a learned potential gives amorphous Se-Ge (21 at.% Ge, balance Se) a density (d) of 3.948 g cm⁻³, a number density n of 30.620 atoms/nm³ and a mean coordination number ⟨r⟩ of 2.423. r²SCAN gives Fe8Co2Ga [C2/m] a crystal density of 8.20 g cm⁻³, an E$_{hull}$ (compound itself excluded from the hull) of 26 meV/atom, a cohesive energy of 4.62 eV/atom and a Fermi-level density of states of 0.46 per eV per atom. r²SCAN gives chalcopyrite ZnSiAs2 [I-42d] a crystal density of 4.706 g cm⁻³, a mean NN distance of 2.387 Å, a unit-cell parameter a of 5.606 Å, a lattice constant c of 10.93 Å and a mean distance between the silicon site and the 4 closest atoms of 2.366 Å. In the lab, it shows a density of 4.7 g/cm³ (chalcopyrite) and a = 5.606, c = 10.886 Å (experimental value quoted from earlier work). r²SCAN gives Sm$_{2}$Pd$_{5}$Cu$_{5}$ [Pmmm] a crystal density of 9.75 g cm⁻³, an E$_{hull}$ (compound itself excluded from the hull) of 14 meV/atom and a Fermi-level density of states of 0.28 per eV per atom. r²SCAN+rVV10 gives amorphous SiZrON (29.1 at.% Si, 6 at.% Zr, 54.5 at.% O and 10.4 at.% N) (remark: a learned potential made the glass) a volumetric mass density of 2.85 g cm⁻³. r²SCAN gives Ag$_{2}$AuPS$_{4}$ [Fmm2] a crystal density of 5.32 g cm⁻³. r²SCAN predicts that TaNbAsP [Cm] has a crystal density of 9.467 g cm⁻³, a mean NN distance of 2.551 Å, a unit-cell parameter a of 12.06 Å, a b of 3.386 Å, a lattice constant c of 6.795 Å and an interaxial angle β in the conventional cell of 106.3 degrees. r²SCAN+rVV10 predicts that Ga$_{7}$AlSb$_{4}$As$_{4}$ [Pm] has a crystal density of 5.32 g cm⁻³, an E$_{hull}$ (compound itself excluded from the hull) of 27 meV/atom and a cohesive energy of 3.34 eV/atom. r²SCAN predicts that La8TcNi [I-4m2] has a crystal density of 6.21 g cm⁻³, an E$_{hull}$ (compound itself excluded from the hull) of -3 meV/atom, a cohesive energy of 4.34 eV/atom and a Fermi-level density of states of 1.20 per eV per atom. r²SCAN predicts that Y$_{3}$CTe [Cmcm] has a crystal density of 5.74 g cm⁻³, an E$_{hull}$ (compound itself excluded from the hull) of -21 meV/atom, a cohesive energy of 5.35 eV/atom and a Fermi-level density of states of 0.52 per eV per atom. r²SCAN predicts that La$_{4}$InGa$_{2}$ [R$\bar{3}$m] (remark: elastically unstable) has a crystal density of 6.31 g cm⁻³. r²SCAN+U predicts that Fe2O3 [P-6m2] has a crystal density of 3.23 g cm⁻³. In the lab, Fe2O3 (α (hematite), R-3c) shows a density of 5.26 g/cm³. r²SCAN gives Sn$_{4}$Si [I4$_{1}$/a] a crystal density of 5.25 g cm⁻³, an E$_{hull}$ (compound itself excluded from the hull) of 68 meV/atom, a cohesive energy of 3.47 eV/atom and a Fermi-level density of states of 0.00 per eV per atom. r²SCAN+U predicts that NaCu$_{2}$O$_{4}$ [I4$_{1}$/a] has a crystal density of 4.55 g cm⁻³ and a Fermi-level density of states of 0.382 per eV per atom. LDA gives Sc$_{2}$Hf$_{2}$Zr$_{3}$NbN$_{8}$ [Cmmm] a crystal density of 8.66 g cm⁻³, an E$_{hull}$ (compound itself excluded from the hull) of 47 meV/atom and a Fermi-level density of states of 0.29 per eV per atom. r²SCAN+rVV10 gives Au$_{3}$Sn [P6$_{3}$/mmc] a crystal density of 15.54 g cm⁻³, an E$_{hull}$ (compound itself excluded from the hull) of 56 meV/atom, a cohesive energy of 3.74 eV/atom and a Fermi-level density of states of 0.28 per eV per atom. r²SCAN gives Sr2AlGeRu2O10 [P2/c] a crystal density of 5.20 g cm⁻³, an E$_{hull}$ (compound itself excluded from the hull) of 32 meV/atom and a cohesive energy of 5.44 eV/atom. r²SCAN gives Co-Fe-B glass (31 at.% Fe and 14 at.% B, balance Co) (remark: a learned potential made the glass) a mass per unit volume of 8.107 g cm⁻³, a mean coordination of 12.31, an average bond distance of 2.462 Å and a formation energy per atom (E$_{form}$) of 0.031 eV/atom. r²SCAN+rVV10 gives K$_{2}$HgTe [Fm$\bar{3}$m] a crystal density of 4.90 g cm⁻³, an E$_{hull}$ (compound itself excluded from the hull) of 1 meV/atom and a cohesive energy of 2.17 eV/atom. r²SCAN gives Rh$_{3}$AuZn$_{4}$ [Pmmm] a crystal density of 11.56 g cm⁻³, an E$_{hull}$ (compound itself excluded from the hull) of 7 meV/atom, a cohesive energy of 3.64 eV/atom and a Fermi-level density of states of 0.29 per eV per atom. r²SCAN predicts that Mn$_{3}$WN$_{4}$ [Pmn2$_{1}$] has a crystal density of 6.63 g cm⁻³ and a cohesive energy of 5.23 eV/atom. r²SCAN+rVV10 predicts that amorphous Zr69Al19Ti12 oxide (remark: a learned potential made the glass) has a mass per unit volume of 5.021 g cm⁻³, a Young's modulus (Y) of 145.836 GPa, an average cation coordination of 6.107, an average bond distance of 2.066 Å and a formation energy per atom (E$_{form}$) of -3.543 eV/atom. r²SCAN gives Sr$_{2}$MgTeO$_{6}$ [C2/m] a crystal density of 5.65 g cm⁻³, an E$_{hull}$ (compound itself excluded from the hull) of -64 meV/atom and a cohesive energy of 5.01 eV/atom. r²SCAN gives amorphous Fe75B20Zr5 (remark: a learned potential made the glass) a mass per unit volume of 7.289 g cm⁻³ and a formation energy per atom (E$_{form}$) of 0.003 eV/atom. r²SCAN gives V2(CN2)N2 [C2/m] a crystal density of 3.63 g cm⁻³, an E$_{hull}$ (compound itself excluded from the hull) of 186 meV/atom and a cohesive energy of 5.75 eV/atom. r²SCAN+rVV10 predicts that Sn4SSeTe2 [Pm] has a crystal density of 5.941 g cm⁻³, a mean NN distance of 2.750 Å, a unit-cell parameter a of 4.740 Å, a b of 4.216 Å, a lattice constant c of 11.76 Å and an interaxial angle β in the conventional cell of 90.36 degrees. r²SCAN+rVV10 predicts that amorphous Si77Zr14B9 oxide (remark: a learned potential made the glass) has a mass per unit volume of 2.559 g cm⁻³, a Young's modulus (Y) of 60.704 GPa, an average cation coordination of 4.050, an average bond distance of 1.670 Å and a formation energy per atom (E$_{form}$) of -3.008 eV/atom. r²SCAN+rVV10 predicts that BiSb2Te4 [R-3m] (remark: elastically unstable) has a crystal density of 6.96 g cm⁻³. r²SCAN+rVV10 gives amorphous Se-Sb-Te-S (14 at.% Sb, 13 at.% Te and 9 at.% S, balance Se) (remark: a learned potential made the glass) a volumetric mass density of 4.64 g cm⁻³. r²SCAN gives ScIn4N5 [Cmc21] a crystal density of 6.22 g cm⁻³, an E$_{hull}$ (compound itself excluded from the hull) of 60 meV/atom and a cohesive energy of 4.21 eV/atom. r²SCAN gives RhPt$_{3}$Si$_{2}$ [P$\bar{4}$m2] a crystal density of 13.68 g cm⁻³, a cohesive energy of 6.15 eV/atom and a Fermi-level density of states of 0.141 per eV per atom. r²SCAN+rVV10 gives amorphous aluminum lutetium hafnium oxide (Lu/(Al+Lu+Hf) = 0.38, Hf/(Al+Lu+Hf) = 0.16) (remark: a learned potential made the glass) a volumetric mass density of 6.77 g cm⁻³.